Calculated properties

With r2SCAN+rVV10, we obtain for CsYMnTe$_3$ in Cmcm a volume of 36.1 Å³ per atom.
Calculations on InAl2P3 in Cc with r²SCAN yield a volume of 22.1 Å³ per atom.
Calculations on BiSbSeTe$_2$ in C2 (external pressure of 3 GPa) with optB88-vdW yield a volume of 30.8 Å³ per atom.
Calculations on ThOsH$_6$ in R-3m with MACE-MPA-0+D3(BJ) (machine-learned potential) yield a volume of 8.4 Å³ per atom.
Calculations on GaBiS4 in Cmmm with r²SCAN yield a volume of 23.1 Å³ per atom.
With HSEsol+SOC, we obtain for HfPd$_2$In in P4/mmm a volume of 17.6 Å³ per atom.
With r²SCAN, we obtain for RhSi$_2$ in Fm-3m a volume of 15.0 Å³ per atom.
Calculations on Ru$_2$Te in P6$_3$/mmc with MS0 yield a volume of 17.3 Å³ per atom.
With HSE06, we obtain for V3CrMo in Cmcm a volume of 13.1 Å³ per atom.
Calculations on PF5 in P4/n with HSE06+D3 yield a volume of 13.4 Å³ per atom.
With r²SCAN, we obtain for Ca$_2$ZnO$_3$ in Cmcm a volume of 14.5 Å³ per atom.
Calculations on Mn$_2$Ta$_9$S$_6$ in P-62m with r2SCAN+rVV10 yield a volume of 17.8 Å³ per atom.
Calculations on Hf$_5$Pt$_3$ in P-4m2 (+2% [001] uniaxial strain) with optPBE-vdW yield a volume of 19.2 Å³ per atom.
Calculations on Mn$_2$CoZn in P4mm with r²SCAN yield a volume of 13.5 Å³ per atom.
Calculations on K$_6$Ir$_2$O$_9$ in Cmcm with r²SCAN yield a volume of 17.7 Å³ per atom.
Calculations on CeYSbI$_2$ in P3m1 with r2SCAN+rVV10 yield a volume of 36.4 Å³ per atom.
With HSE06, we obtain for BaSb$_7$O$_9$ in P4/mmm a volume of 16.1 Å³ per atom.
With r²SCAN, we obtain for PrPt$_2$B$_2$C in I4/mmm a volume of 13.3 Å³ per atom.
With r²SCAN, we obtain for RuAl$_8$ in I4/mmm a volume of 15.2 Å³ per atom.
With r2SCAN+rVV10, we obtain for NaBa$_2$O in Cmme a volume of 44.4 Å³ per atom.
Calculations on Bi$_2$Te$_3$ (bismuth telluride) in R-3m (external pressure of 1 GPa) with r²SCAN yield a volume of 32.9 Å³ per atom. When Bi2Te3 (R-3m) at ambient pressure is measured, the volume is 33.95 Å³/atom (diffraction).
Calculations on wurtzite magnesium selenide in P6$_3$mc (+3.6% equibiaxial strain in (11-20)) with r²SCAN yield a volume of 27.2 Å³ per atom.
With r2SCAN+rVV10, we obtain for Mg$_3$CdSe$_4$ in Pmn2$_1$ a volume of 26.6 Å³ per atom.
Calculations on Ti$_2$Nb$_3$Ru$_5$ in P4/mmm (external pressure of 5 GPa) with HSE06 yield a volume of 14.7 Å³ per atom.
With r2SCAN+rVV10, we obtain for Tl2CeNp2Se6 in C2/m a volume of 32.2 Å³ per atom.
With r²SCAN, we obtain for Sr2BeHfS5 in Cmc21 a volume of 22.1 Å³ per atom.
Calculations on RuAl3 in Cmcm with r²SCAN yield a volume of 15.0 Å³ per atom.
With r²SCAN, we obtain for Ba$_2$AlTeO$_6$ in R-3m a volume of 14.2 Å³ per atom.
With r2SCAN+rVV10, we obtain for NaPaCl$_5$ in C2/c a volume of 30.8 Å³ per atom.
With r2SCAN+U, we obtain for NaFeTiO4 in Pmc21 a volume of 10.4 Å³ per atom.
Calculations on ScFe$_6$Ge$_4$ in R-3m with r²SCAN yield a volume of 13.6 Å³ per atom.
With r2SCAN+rVV10, we obtain for BaSrPt$_2$Ni$_2$ in Imm2 a volume of 18.6 Å³ per atom.